Crystal	Symmetry	System	measured	Theory	Result
LuNiSi3	Cmmm	element: Ni	-	r2SCAN, harmonic	first phonon band gap edge ratio from r2SCAN (upper/lower, 1 when there is no gap) 1.04; zero-point energy (ZPE) calculated with r2SCAN 46.3 meV per atom; entropy of lattice vibrations at 298 K at the r2SCAN level 129.0 J/(mol K); Ni phonon band center from r2SCAN 231 cm-1; r²SCAN average force constant of nickel 218 N/m; single-axis r.m.s. atomic displacement √⟨u²⟩ of Ni at T = 0 K (r2SCAN meta-GGA) 0.0386 Å
ScTiBe2Ge2	P63/mmc	element: Ge	-	a learned potential, harmonic, on a structure that the potential relaxed and DFT didn't	edge ratio ν_high/ν_low of the lowest-lying vibrational band gap predicted by an ML potential (1 for a gapless spectrum) 2.02; E_ZP (ML potential) 55.0 meV per atom; vibrational entropy at 298 K from a machine-learning potential 136.2 J/(mol K); MLIP-predicted mean germanium phonon frequency 190 cm-1; one-dimensional root-mean-square displacement of germanium at 298 K (MLIP) 0.068 Å
SmTl	Pm-3m	-	-	PBEsol, quasi-harmonic to first order, at constant pressure	isobaric heat capacity C_p at 300 K (PBEsol) 51.4 J/(mol K)
W3Re	Pm-3n	-	-	PET-OMat, harmonic (on a structure that the potential relaxed and DFT didn't)	edge ratio ν_high/ν_low of the lowest-lying vibrational band gap predicted by an ML potential (1 for a gapless spectrum) 1; E_ZP (ML potential) 25.9 meV per atom; vibrational entropy at 298 K from a machine-learning potential 146.8 J/(mol K); harmonic heat capacity at 298 K by a learned potential 95.6 J/(mol K)
ordered AlSb0.5P0.5	R-3m	-	-	PBEsol	entropy at 298.15 K 64.90 J/(mol K)
RuBe2Zn	Fm-3m	-	-	a learned potential, harmonic, at constant volume, on a structure that the potential relaxed and DFT didn't	harmonic heat capacity at 298 K by a learned potential 82.8 J/(mol K)
TiMoRe2	Fm-3m	-	-	r2SCAN, quasi-harmonic to first order, at constant pressure	C_p(300 K) from r2SCAN 93.6 J/(mol K)
rock-salt AgCl	-	-	linear thermal expansion coefficient = 30 10⁻⁶/K (cubic), Grüneisen parameter = 2.08, heat capacity = 50.8 J/(mol K) (298.15 K, evaluated compilation), standard entropy = 96.25 J/(mol K) (chlorargyrite, 298 K)	PBEsol	direction-averaged CLTE at 300 K 27.16 10⁻⁶/K; macroscopic Grüneisen parameter at 300 K 2.320; molar heat capacity at constant pressure and 300 K 51.46 J/(mol K); entropy at 298.15 K 95.14 J/(mol K)
rock-salt PbS	-	started as rocksalt	linear thermal expansion coefficient = 20 10⁻⁶/K (298 K), Grüneisen parameter = 1.94 (galena), heat capacity = 49.4 J/(mol K), standard entropy = 91 J/(mol K) (298 K)	PET-OMAD-S (machine-learned potential)	direction-averaged CLTE at 300 K 21.94 10⁻⁶/K; macroscopic Grüneisen parameter at 300 K 2.242; molar heat capacity at constant pressure and 300 K 50.58 J/(mol K); entropy at 298.15 K 92.02 J/(mol K)
Li2SiO3	Cmc2_1	-	linear thermal expansion coefficient = 11 10⁻⁶/K (293 to 873 K), heat capacity = 99.1 J/(mol K) (298 K), standard entropy = 76 J/(mol K) (orthorhombic)	PBEsol	lowest Γ-point phonon frequency excluding acoustic modes (imaginary reported as negative) 202.4 cm-1; direction-averaged CLTE at 300 K 12.20 10⁻⁶/K; macroscopic Grüneisen parameter at 300 K 1.040; molar heat capacity at constant pressure and 300 K 100.38 J/(mol K); entropy at 298.15 K 79.80 J/(mol K)
rock-salt LiF	-	at 15 GPa	LiF (Fm-3m) at ambient pressure: linear thermal expansion coefficient = 37 10⁻⁶/K (273 to 373 K), heat capacity = 41.9 J/(mol K) (298.15 K); LiF (cubic, Fm-3m) at ambient pressure: standard entropy = 35.9 J/(mol K) (298 K); LiF (rock-salt, Fm-3m) at ambient pressure: Grüneisen parameter = 1.64 (thermodynamic, from thermal expansion, compressibility and specific heat)	PET-OMAD-S (machine-learned potential)	direction-averaged CLTE at 300 K 18.41 10⁻⁶/K; macroscopic Grüneisen parameter at 300 K 1.578; molar heat capacity at constant pressure and 300 K 37.40 J/(mol K); entropy at 298.15 K 26.94 J/(mol K)
ordered Rb0.5K0.5MgF3	Fm-3m	-	-	PBEsol	average high-frequency dielectric constant 2.165; direction-averaged CLTE at 300 K 18.87 10⁻⁶/K; macroscopic Grüneisen parameter at 300 K 1.511; molar heat capacity at constant pressure and 300 K 111.45 J/(mol K); entropy at 298.15 K 124.75 J/(mol K); static refractive index n(0) averaged over directions 1.472